Calculated properties

Compound	Space group	System	Method	Volume per atom [Å³/atom]	experiment
Cd6SSe2Te3	C2/m	-	r2SCAN meta-GGA	25.6	-
Ag5Pt	Cm	-	r2SCAN meta-GGA	16.9	-
AlPt3Ni	Cmcm	-	r2SCAN meta-GGA	13.9	-
CoFeTiSi	F-43m	-0.75% biaxial strain parallel to (001)	DFT (PBEsol)	11.2	-
W3Ta	Immm	-	PET-OMAD-S (machine-learned potential)	16.1	-
Sn2In	I4/mmm	-	r²SCAN+rVV10+SOC	26.4	-
Sr3Fe2O4I2	I4/mmm	-	PET-OMat-S (machine-learned potential)	21.5	-
AgNi2Sc2	P4/mbm	-	r2SCAN meta-GGA	16.2	-
Sn3Rh2Y3	P-62m	-	r2SCAN meta-GGA	22.8	-
Zr2SSeTe2	P3m1	-	DFT-LDA	25.3	-
KCdCO3H	P-6m2	-	vdW-DF-cx	13.2	-
NaHf2N3	Cmcm	-	r2SCAN meta-GGA	14.5	-
BiAuNa2	Cmcm	-	r2SCAN meta-GGA	26.7	-
Ni2FeTe4	C2/m	at a pressure of 10 GPa	r²SCAN+rVV10+SOC	18.0	-
Sr2CrWO6	I4/m	-	HSE06 hybrid DFT	12.0	-
Sn3TiS8	R-3m	-	r2SCAN meta-GGA	22.9	-
AlBiS3	Ama2	-	r²SCAN+rVV10	25.7	-
SnO2	Pnma	-	DFT (PBEsol)	11.7	SnO2 (P42/mnm): volume 11.92 Å³/atom (diffraction)
YbCl2	Pbca	-	r2SCAN meta-GGA	24.8	volume 25.61 Å³/atom (diffraction)
B1 LuN	-	-	SCAN	13.2	volume 13.53 Å³/atom (diffraction)
Ga4MnBeSe8	P-4	-	r2SCAN meta-GGA	23.7	-
HgBaSe2	Pmc21	-	r²SCAN+rVV10	31.0	volume 30.76 Å³/atom (153 K, diffraction)
Pd2RhY3	Cmmm	-	r2SCAN meta-GGA	20.9	-
B2 RhSc	Pm-3m	-	vdW-DF2	17.9	volume 16.45 Å³/atom (diffraction)